Simulation summary

r2SCAN meta-GGA run on Ba₄Tl₃InSb₄ [Cm] finished: unit-cell edge length a = 24.11 Å, lattice parameter b = 4.879 Å, c-axis lattice parameter = 8.445 Å, D_calc = 6.298 g/cm^3, average distance from each atom to its closest neighbor = 3.214 Å, conventional-cell β = 110.5 degrees
HSE06+D3 run on C18H10F6 [P-1] finished: unit-cell edge length a = 6.866 Å, lattice parameter b = 7.222 Å, c-axis lattice parameter = 7.309 Å, D_calc = 1.613 g/cm^3, average distance from each atom to its closest neighbor = 1.194 Å, smallest first-neighbour distance of fluorine = 1.343 Å
r2SCAN meta-GGA run on Pd₃Ag₂Sn [C2/m] finished: unit-cell edge length a = 4.275 Å, lattice parameter b = 12.48 Å, c-axis lattice parameter = 3.716 Å
r2SCAN meta-GGA run on Co2FeSi [Fm-3m] finished: unit-cell edge length a = 5.600 Å, D_calc = 7.632 g/cm^3, average distance from each atom to its closest neighbor = 2.425 Å; vs measured: a = 5.64 Å (298 K)
HSE06+D3 run on SiSSe [Ima2], at 6 GPa finished: unit-cell edge length a = 5.513 Å, lattice parameter b = 8.620 Å, c-axis lattice parameter = 5.351 Å, D_calc = 3.633 g/cm^3, average distance from each atom to its closest neighbor = 2.156 Å, smallest first-neighbour distance of sulfur = 2.114 Å; vs measured: SiSSe (phase not stated) at ambient pressure: density 2.63 g/cm³ (orthorhombic, shock-synthesised)
revPBE+D3 run on beryllium telluride (BeTe) [F4̄3m] finished: unit-cell edge length a = 5.544 Å; vs measured: a = 5.622 Å
HSE06+D3 run on inverse spinel cobalt ferrite [Imma] (remark: D3 may have made this false) finished: unit-cell edge length a = 5.901 Å, lattice parameter b = 5.858 Å, c-axis lattice parameter = 8.350 Å
r2SCAN+D4 run on Cs₂SnP₂Se₆ [P2₁/c] finished: unit-cell edge length a = 10.136 Å, lattice parameter b = 12.876 Å, c-axis lattice parameter = 11.361 Å, β angle = 94.36 degrees
r2SCAN meta-GGA run on AlInGa₂N₂As₂ [Pm], biaxial ε∥ = +3%, (001) plane finished: unit-cell edge length a = 6.090 Å, lattice parameter b = 3.776 Å, c-axis lattice parameter = 6.250 Å, D_calc = 5.306 g/cm^3, average distance from each atom to its closest neighbor = 2.140 Å, smallest first-neighbour distance of gallium = 1.970 Å
DFT (PBEsol) run on Cs₂Bi₂O₅ [P1], -0.75% uniaxial strain parallel to [100] finished: unit-cell edge length a = 5.846 Å, lattice parameter b = 6.667 Å, c-axis lattice parameter = 6.941 Å, D_calc = 6.052 g/cm^3, average distance from each atom to its closest neighbor = 2.276 Å, smallest first-neighbour distance of cesium = 2.880 Å
r2SCAN meta-GGA run on In4SbSe3 [I4/mmm], -0.5% biaxial strain in the (001) plane finished: unit-cell edge length a = 5.896 Å, c-axis lattice parameter = 11.82 Å, D_calc = 6.610 g/cm^3, average distance from each atom to its closest neighbor = 2.934 Å, smallest first-neighbour distance of selenium = 2.909 Å, largest Se–ligand distance in the first coordination shell = 2.956 Å
LAK run on B20 RuGe [P2₁3] finished: unit-cell edge length a = 4.911 Å; vs measured: a = 4.846 Å (FeSi type, x-ray diffraction)
r2SCAN+rVV10 run on thorium sesquisulfide (Th₂S₃) [Pnma] finished: unit-cell edge length a = 10.855 Å, lattice parameter b = 3.923 Å, c-axis lattice parameter = 10.899 Å; vs measured: a = 10.99, b = 3.96, c = 10.85 Å (diffraction, on the paper's own axes)
r2SCAN meta-GGA run on Na₂LiInBr₂Cl₄ [P1], +0.8% uniaxial strain parallel to [100] finished: unit-cell edge length a = 6.768 Å, lattice parameter b = 6.733 Å, c-axis lattice parameter = 7.673 Å, D_calc = 2.926 g/cm^3, average distance from each atom to its closest neighbor = 2.597 Å, smallest first-neighbour distance of bromine = 2.635 Å
optB88-vdW run on rock-salt terbium nitride finished: unit-cell edge length a = 4.934 Å; vs measured: a = 4.933 Å (NaCl type)
HSE06 hybrid DFT run on NaGeO₆I [P312] finished: unit-cell edge length a = 4.995 Å, c-axis lattice parameter = 5.263 Å, D_calc = 4.650 g/cm^3, average distance from each atom to its closest neighbor = 1.943 Å, smallest first-neighbour distance of iodine = 1.876 Å, largest I–ligand distance in the first coordination shell = 1.876 Å